crystal & space group & case & measured & functional & remark & result \\
\hline
BaTiPb2O6 & P4mm, no. 99 & - & - & r²SCAN & - & hole effective mass m_h* harmonically averaged over directions 1.651 m0 \\
SrCa2CdO4 & I4/mmm, no. 139 & - & - & HSE06 & - & atomic volume 14.4 Å^3/atom \\
RbLi3Ga4H4 & Pm, no. 6 & - & - & r²SCAN & - & atomic volume 18.3 Å^3/atom \\
K2NaCuF6 & Fm-3m, no. 225 & - & - & PBEsol & not the ground state & bulk modulus 48 GPa \\
gadolinium fluoride (GdF3) & Pnma, no. 62 & - & - & r²SCAN & - & distance between the nearest gadolinium and fluorine atoms 2.34 Å \\
β-Si3N4 & P63/m & interstitial Al & - & r2SCAN with HSE06 band edges & further charges may be stable & (+2/+3) charge transition level above the VBM 1.58 eV; (+2/+3) charge transition level below the CBM 4.19 eV; (−3/−2) charge transition level above the VBM 5.30 eV; (−3/−2) charge transition level below the CBM 0.47 eV \\
SrPb2O2Te & P21/m, no. 11 & - & - & r2SCAN+rVV10 & - & calculated minimum direct energy gap 1.66 eV; calculated E_g^SOC 1.40 eV \\
TaMnAl & R-3m, no. 166 & - & - & r²SCAN & - & calculated E_g^SOC 0.00 eV \\
beta-ferrous sulfate & - & at a temperature of 600 K & - & r2SCAN+U & - & third-order force as a percentage of the second-order force for classical thermal displacements 19; percentage share of four-phonon interactions in the scattering of heat-conducting phonons 25; Wigner coherence term as a percentage of total κ_L 37 \\
Hf4FeC3P2 & P21/m, no. 11 & (001) facet & - & r²SCAN & - & vacuum work function 4.76 eV \\
sapphire (alumina) & - & Ti atom occupying an Al lattice site complexed with a Zr atom occupying an Al lattice site & - & HSE06 & - & (−2/−1) charge transition level above the VBM 7.76 eV; (−2/−1) charge transition level below the CBM 0.35 eV \\
film of Pt (111) on Nb3Te (111) & - & - & - & r2SCAN+rVV10 & - & work of interfacial separation 4.93 J/m2; minimum distance across the interface d_min 2.58 Å; contact potential V_c 2.19 eV \\
P-4m2 CdZnTe2(112) [zincblende (110)] on F-43m InAs(110), fit 2 & - & - & - & r2SCAN+rVV10 with dielectric-dependent hybrid r2SCAN band edges & not checked against measurements & valence-band offset (CdZnTe2 minus InAs) -0.25 eV; conduction-band offset (CdZnTe2 minus InAs) 1.27 eV \\
SrCaCuSi3 & Fmmm, no. 69 & - & - & r²SCAN & - & ρ × λ (worst axis) 113 ×10⁻¹⁶ Ω m² \\
Ag2CdSiTeSe3 & Cm, no. 8 & - & - & DD-r2SCANH with spin-orbit coupling & - & calculated band gap 1.39 eV \\
Cs3Er2NpS6 & C2/m, no. 12 & - & - & HSE06 & 4f levels left out & calculated band gap 1.81 eV \\
Zr2NbB4 & Immm & - & - & PBEsol & - & lattice constant a 3.149 Å; unit-cell parameter b 3.414 Å; unit-cell edge length c 14.72 Å; volumetric mass density 6.685 g/cm^3; average nearest-neighbour interatomic distance 2.092 Å \\
K3CuGe4 & Pmmn, no. 59 & - & - & r²SCAN & - & formation energy -0.24 eV/atom \\
Sc6Pt5Ag & Immm, no. 71 & - & - & r²SCAN & - & volumetric mass density 10.40 g/cm^3; signed distance to the hull of all other phases (positive above) 9 meV atom⁻¹; atomization energy per atom 5.77 eV/atom; DOS(E_F) 0.64 per eV per atom \\
Ba2B6O9(OH)4 & P21 & on the r2SCAN structure & - & PBEsol-1/2 & - & calculated minimum direct energy gap 8.40 eV \\
BaMnGeS4 & Fdd2, no. 43 & - & - & r2SCAN+rVV10 & - & total magnetic moment per atom 0.00 μ_B/atom \\
CsInS2 & I4/mcm, no. 140 & - & - & r2SCAN+rVV10 & - & elastic shear modulus 15 GPa; modulus of elasticity in tension 38 GPa \\
SrGe3Si4 & R-3m, no. 166 & - & - & Meep, on r2SCAN & - & wire-grid polarisation extinction ratio for 365 nm light 54.9 dB; WGP transmittance at 365 nm 56 % \\
Li2BaIr & Cmcm, no. 63 & - & - & optB86b-vdW & - & volumetric mass density 6.34 g/cm^3; signed distance to the hull of all other phases (positive above) 130 meV atom⁻¹; DOS(E_F) 0.44 per eV per atom \\
BaMgRu2Ge2 & P4mm, no. 99 & - & - & r²SCAN & metallic, and in good metals electrons carry most of the heat & ratio of bulk modulus to shear modulus 1.74; longitudinal acoustic velocity 3.99 km/s; shear-wave speed c_s 2.28 km/s; Debye-averaged speed of sound 2.53 km/s; characteristic Debye temperature Θ 269 K; amorphous limit of the lattice thermal conductivity 0.61 W/m·K \\
ScZrSnC & P63mc, no. 186 & - & - & PBEsol & - & near-Fermi-level density of states (DOS, window half-width ≈ 0.2 eV) 0.265 states/eV per atom \\
In2TeSe & P4mm, no. 99 & - & - & HSE06 & - & calculated band gap 0.00 eV \\
CaNiP2O7 & P21/c, no. 14 & - & CaNiP2O7 (P-1): volume 11.32 Å³/atom (diffraction) & r2SCAN+U & - & atomic volume 11.5 Å^3/atom \\
RbNaInI3 & P21/m, no. 11 & - & - & r2SCAN+rVV10 & - & V_zz at the Rb nucleus 1.61 ×10²¹ V/m²; η_Q(Rb) 0.44; modulus of the rubidium nuclear quadrupole coupling e²Qq/h 5.21 MHz; highest zero-field quadrupole resonance frequency of the Rb nuclei 2.69 MHz; V_zz at the Na nucleus -0.31 ×10²¹ V/m²; η_Q(Na) 0.49 \\
Ti5GaSb2 & I4/mcm, no. 140 & - & - & r²SCAN & - & Ti 3d orbital occupancy per atom 3.0; mean energy of the filled titanium 3d states measured from the Fermi level -1.42 eV; Ga 4s orbital occupancy per atom 1.1; mean energy of the filled gallium 4s states measured from the Fermi level -6.93 eV; Ga 4p orbital occupancy per atom 2.6; mean energy of the filled gallium 4p states measured from the Fermi level -2.80 eV \\
Mg2HfO4 & C2/m & O vacancy, site 4i at 0.16 0 0.32, in the growth that favours it most & - & r2SCAN with HSE06 band edges & further charges may be stable & energy of formation for net charge +2 with the electron chemical potential at the VBM -5.78 eV; energy of formation for net charge +1 with the electron chemical potential at the VBM -2.70 eV; energy of formation for net charge 0 with the electron chemical potential at the VBM 1.25 eV \\
ZrCoGa & P-62m & (11-21) surface & - & r²SCAN & on the CoGa side of (11−21), with the saddle 0.55 eV below the gas & energy barrier for dissociating gaseous H2O on the surface (r²SCAN) 0.00 eV \\